Th6Cd7 (Pbam) by r²SCAN => ρ × λ (worst axis) 41.6 ×10⁻¹⁶ Ω m²
CaPdCuSi2 (I-4m2) by r²SCAN => bandwidth of hyperbolic dispersion 0.00 eV, average interband ε₂ between 800 and 2500 nm 23
Hf3C2N (P-3m1) by r²SCAN => plasma frequency anisotropy ω_p,mid/ω_p,max along the principal axes 1, flat-surface solar absorptance 51 %, visible light transmittance of a film 10 nm thick 59 %, Q_LSP (−ε′/ε″) at 633 nm 0.00, reflectance (633 nm) 29 %, polarization contrast in reflectance at 633 nm 4 points
MnZrGeN3 (Pc) by r²SCAN => magnetization M 0.00 μB per atom
Ba2Ag2Al3 (C2/m) by r²SCAN => absorptive part of the interband relative permittivity at 0.5 eV 33, absorptive part of the interband relative permittivity at 0.75 eV 31, absorptive part of the interband relative permittivity at 1 eV 28, absorptive part of the interband relative permittivity at 1.25 eV 20, absorptive part of the interband relative permittivity at 1.5 eV 18, absorptive part of the interband relative permittivity at 2 eV 9.7
Sr5Si2P (I4/mcm) by r²SCAN => logarithmic volume derivative of the magnetic moment -0.12, bulk modulus 36.2 GPa
scheelite zirconium germanate by r²SCAN => calculated direct gap E_g^dir 4.67 eV
amorphous As21Se79 by r2SCAN with HSE06's shift (remark: a learned potential made the glass) => refractive index at a wavelength of 1550 nm 2.708
LaY2TaO7 (Cmcm) by r²SCAN => m_e* 1.60 mₑ
Au(111) deposited on HfO2(011) (Pbca) by r2SCAN+rVV10 (remark: this method failed a lab check: work of separation) => ideal work of separation 0.931 J/m2
Mg3BiSb (P3m1) by r2SCAN+rVV10 => Mg–Sb nearest-neighbor distance 2.84 Å, Mg–Bi nearest-neighbor distance 2.87 Å
HfZrON2 (I4mm), electrons by HSE06+SOC => Seebeck coefficient at 600 K and a carrier concentration of 1e+18 cm⁻³ -563 μV K⁻¹, Seebeck coefficient at 600 K and a carrier concentration of 1e+19 cm⁻³ -364 μV K⁻¹, Seebeck coefficient at 600 K and a carrier concentration of 1e+20 cm⁻³ -169 μV K⁻¹, Seebeck coefficient at 600 K and a carrier concentration of 1e+21 cm⁻³ -28 μV K⁻¹
Mg4PdAg (F-43m) by r²SCAN => palladium 4d density of states at the Fermi energy per eV per palladium atom 0.13, silver 4d density of states at the Fermi energy per eV per silver atom 0.032
SrRhGe3 (I4mm), at 5 GPa by r²SCAN => minimum optical phonon frequency ω_min at the Γ point (imaginary modes negative) 111.1 1/cm
La2Ag5Al5 (Pmmm) by r²SCAN => C44 46.4 GPa, C55 54.7 GPa, C66 55.5 GPa
Pb4CdTe5 (C2/m) by r²SCAN => hole effective mass m_h* harmonically averaged over directions 0.170 mₑ
Nb12Au3Al (Pmmm) by r²SCAN => R at λ = 450 nm 61 %, R at λ = 550 nm 63 %, R at λ = 633 nm 65 %, R at λ = 650 nm 65 %
alpha-iron tetraphosphide by r²SCAN => Fe RMS displacement per axis at 298 K 0.051 Å, P RMS displacement per axis at 298 K 0.059 Å
MgInCl3 (Pnma) by r2SCAN+rVV10 shifted to the HSE06 gap => refractive index at 589 nm for light polarized along a 2.11, refractive index n_b at 589 nm 2.30, n (E ∥ c, λ = 589 nm) 2.05
ScZrAu2 (Pm) by r²SCAN => Zr–Au nearest-neighbor distance 2.82 Å, Sc–Au nearest-neighbor distance 2.84 Å
CaYSe2 (R-3m), +4.5% biaxial strain parallel to (0001) by PET-MAD-S 1.6 (machine-learned potential) => volume per atom 26.1 Å³ per atom
TaPtAl (F-43m), V(Al) (q = 0), supercell size: 24 atoms, reference: pure elements by MACE-MPA-0 (machine-learned potential) => formation enthalpy 3.01 eV
ordered Cd0.25Zn0.75Se (Pmn2_1) by HSE => calculated bandgap energy 2.10 eV [lab value: Cd0.25Zn0.75Se (alloy, F-43m): band gap = 2.46 eV (film, 15 K, photoluminescence)]
Y5Sb2Te2 (Cmce) by r2SCAN+rVV10 => saturation magnetization 0.039 T, DOS spin polarization at E_F -37 %
Mn6FeRu (Cmmm) by r²SCAN => magnetization M 1.20 μB per atom
La11LuGa20O48 (F222), (001) surface by r²SCAN => E_surf 1.32 J/m2
BaCo2Ge2 (I4/mmm) by r²SCAN => Ge 4p orbital occupancy per atom 3.4, occupied Ge 4p band center relative to the Fermi level -2.78 eV
Li5SbS4Cl2 (Amm2) by r²SCAN => normalized first moment of the occupied Cl 3p projected density of states about the VBM -2.39 eV
MnCrTi(PO4)3 (R3c) by r2SCAN+U => P–O nearest-neighbor distance 1.50 Å, Ti–O nearest-neighbor distance 1.87 Å, Cr–O nearest-neighbor distance 1.93 Å, Mn–O nearest-neighbor distance 2.21 Å
KNpF4 (Cmmm) by r2SCAN+U => K 3p orbital occupancy per atom 6.0, normalized first moment of the occupied K 3p projected density of states about the VBM -13.46 eV, Np 6d orbital occupancy per atom 0.9, normalized first moment of the occupied Np 6d projected density of states about the VBM -6.34 eV, Np 5f orbital occupancy per atom 4.2, normalized first moment of the occupied Np 5f projected density of states about the VBM -0.16 eV
Ge3Ga3Sb3SeS2 (P31m), uniaxial strain ∥ [11-20]: +1% by HSE06+D3(BJ) => minimum optical phonon frequency ω_min at the Γ point (imaginary modes negative) 55.54 1/cm
pyrochlore praseodymium ruthenate by r²SCAN => DOS effective mass m_d* of the conduction band 1.3 mₑ, conduction-band effective DOS at room temperature 3.5e+19 per cm³, energy separation to the next conduction band of the same spin 0.20 eV, effective mass of holes 7.3 mₑ, density of states effective mass of holes 6.4 mₑ, hole effective density of states (Nv) at room temperature 4e+20 per cm³